Calculated properties

C14H12Cl6Si2 (P-1), at 0.5 GPa
functional: r2SCAN+D3(BJ)
volume: 12.6 Å³ per atom
expt.: C14H12Cl6Si2 (P-1) at ambient pressure: volume = 13.78 Å³/atom (293 K, diffraction)

Ga5Bi3O12 (#230), Ga self-interstitial, growth conditions most conducive to defect formation
functional: r2SCAN with HSE06 band edges
remark: further charges may be stable
formation energy with Fermi level in mid gap: 4.10 eV